triclinic Mo₆PbSe₆S₂ (space group No. 2)
functional: derived from a Pourbaix diagram (r2SCAN, with tabulated energies of ions and oxides)
largest driving force per Mo atom to decompose in water at pH 0 from −0.2 to 0.2 V: 0.68 eV